Calculated properties

| formula | space group | system | theory | remark | result | lab value |
|---|---|---|---|---|---|---|
| monoclinic La6BiAs2Te3 | C2/m, no. 12 | - | r2SCAN+rVV10 | - | centroid of the occupied Bi 6p PDOS (E_F = 0) -2.26 eV; occupation n_4s per As atom 1.5; centroid of the occupied As 4s PDOS (E_F = 0) -10.60 eV; occupation n_4p per As atom 3.8; centroid of the occupied As 4p PDOS (E_F = 0) -2.64 eV; occupation n_5s per Te atom 1.6 | - |
| AlSbO3 | R-3 | - | r2SCAN+rVV10 | - | computed monolayer energy gap 4.39 eV; computed minimum direct band gap of the monolayer 4.84 eV; computed monolayer band gap with spin-orbit coupling 4.37 eV | - |
| tetragonal Cu3AgCl4 | I-42m, no. 121 | +1.6% biaxial strain in the (001) plane | evGW@r2SCAN | - | computed lowest direct bandgap 2.222 eV | - |
| monoclinic LiSr2OsN4 | P21/m, no. 11 | - | r²SCAN | - | Li-site V_zz 0.059 ×10²¹ V/m²; magnitude of e²qQ/h at the Li site 0.057 MHz; max. NQR freq. (Li) 0.029 MHz | - |
| 3R-YCuO2 | - | temperature: 300 | Boltzmann equation in r2SCAN+U | - | mean phonon Γ/ω at room temperature (r2SCAN+U BTE) 1.63 %; coherence fraction κ_C/κ_L at room temperature (r2SCAN+U, BTE) 0.47 % | - |
| orthorhombic GeS | Pnma | - | r2SCAN+rVV10 | - | length of lattice vector a 10.59 Å; length of lattice vector b 3.602 Å; cell parameter along the c axis 4.418 Å; ρ 4.128 g/cm³; average nearest-neighbor distance ⟨d_NN⟩ 2.422 Å; shortest S–neighbor distance in the first coordination shell 2.422 Å | a = 10.494, b = 3.642, c = 4.305 Å (orthorhombic layered, single crystal, 300 K, single-crystal XRD, on the paper's own axes), density = 4.24 g/cm³ (single crystal, 298 K) |
| cubic CoNi2Cu | Fm-3m, no. 225 | double counting: fixed, kelvin: 600 | PBEsol+DMFT at 600 K with a fixed double counting | - | proportion of states on the magnetic ions at the poorer edge of the DMFT band gap, defined as 0 if the gap is absent or set by a broad band 0.00 %; DMFT lasting moment m averaged over the Co sites 1.70 Bohr magnetons | - |
| monoclinic C11H11ClNO5Re | Pc, no. 7 | - | r2SCAN+rVV10 | - | m_e* (5° from [001]) 1.7 m₀; m_e* along b 3.2 m₀; electron effective mass m* along a direction tilted 5° from the reciprocal axis a* 11 m₀ | - |
| tetragonal Cs2KTaPo4 | I-42m, no. 121 | - | r2SCAN+rVV10 | One compound that might be among its lowest competing phases, Ta21Po13 (structure by analogy, space group P6mm, with 136 atoms in its primitive cell), went uncalculated, so the energy above the hull may be too low | ΔE_hull 20 meV per atom | - |
| monoclinic AuGaS2 | Cc, no. 9 | - | r²SCAN | - | Ga-site V_zz -2.66 ×10²¹ V/m²; EFG asymmetry parameter η at the Ga site 0.98; magnitude of e²qQ/h at the Ga site 11.0 MHz; max. NQR freq. (Ga) 6.31 MHz | - |
| rhombohedral KLuS2 | R-3m, no. 166 | (10-11) surface plane, terminated by half a plane of K, with S beneath, from the bulk band edges | HSE06 | - | surface EA 1.63 eV | - |
| CsCa(N3)3·H2O | P-1 | electrons | HSE06+SOC | - | (PF/τ)_max (300 K) 8.7 ×10¹⁰ W/(m K² s); (PF/τ)_max (600 K) 13 ×10¹⁰ W/(m K² s); (PF/τ)_max (900 K) 14 ×10¹⁰ W/(m K² s) | - |
| hexagonal Sr2NiCuSb2 | P-6m2, no. 187 | - | r2SCAN+rVV10 | - | Sr-site V_zz -1.80 ×10²¹ V/m²; EFG asymmetry parameter η at the Sr site 0.00; magnitude of e²qQ/h at the Sr site 13.3 MHz; max. NQR freq. (Sr) 2.21 MHz; Ni-site V_zz -1.07 ×10²¹ V/m²; EFG asymmetry parameter η at the Ni site 0.00 | - |
| NaCl-type InTe (111) on top of orthorhombic AuSn4 (001) | - | - | r2SCAN+rVV10 | - | work of separation per unit area 0.79 J/m²; minimum interfacial distance 2.79 Å; work function difference (InTe minus AuSn4) -0.15 eV | - |
| Ce (111)/rock salt-type LiF (001) | - | - | r2SCAN+rVV10 | this method failed a lab check: a work of adhesion's change between two substrates | interface separation energy 0.44 J/m²; metal–substrate work of adhesion W_a (not exceeding 2σ_metal) 0.44 J/m²; Young's contact angle 134 deg | - |
| fcc Cu (100) on top of orthorhombic K2PtS2 (011), lattice match 2 | - | - | r2SCAN+rVV10 with HSE06 band edges | this method failed a lab check: a barrier's change between two metals on one substrate | Φ_Bn 0.612 eV; Φ_Bp 1.79 eV | - |